crystal	space group	method	net moment [μB per atom]	expt.
ScInS2	P63/mmc	r²SCAN+rVV10	0.0	-
cubic intermetallic Zr$_{2}$NbTl	Fm$\bar{3}$m, No. 225	PBE	0.0	-
tetragonal intermetallic Mn$_{6}$Pt$_{9}$Cu$_{2}$Ga$_{2}$	P4mm, No. 99	r2SCAN	0.0	-
VICl2	P-1	r²SCAN+U	0.0	-
rhombohedral BiF$_{3}$ (bismuth fluoride)	R$\bar{3}$, No. 148	r²SCAN+D4	0.0	-
orthorhombic intermetallic YPaPt$_{2}$	Pmmn, No. 59	r2SCAN	0.0	-
tetragonal CsPtGe$_{3}$ (cesium platinum germanide)	I4mm, No. 107	r²SCAN+rVV10	0.0	-
tetragonal Rb$_{3}$Zr$_{2}$F$_{11}$ (rubidium zirconium fluoride)	I4/mmm, No. 139	r2SCAN	0.0	-
orthorhombic CaZn$_{2}$Se$_{3}$ (calcium zinc selenide)	Cmc2$_{1}$, No. 36	PBE	0.0	-
tetragonal SrZnO$_{2}$ (strontium zinc oxide)	I$\bar{4}$2d, No. 122	r2SCAN	0.0	-
tetragonal ScHf$_{4}$N$_{5}$ (scandium hafnium nitride)	I4/m, No. 87	r2SCAN	0.0	-
GdBO3	P21/c	PBE	0.0	GdBO3 (C2/c): saturation moment per atom = 1.32 μB (powder, 2 K, magnetisation saturated in 9 T)
tetragonal MnSn$_{2}$Te$_{3}$ (manganese tin telluride)	P4/nmm, No. 129	r²SCAN+rVV10	0.0	-
tetragonal intermetallic RuRh$_{2}$Pt	I$\bar{4}$m2, No. 119	r2SCAN	0.0	-
Li7Sc2U2N8	I4/mmm	r2SCAN	0.0	-
monoclinic Rb$_{2}$NiO$_{3}$ (rubidium nickel oxide)	C2/m, No. 12	r²SCAN+U	0.0	-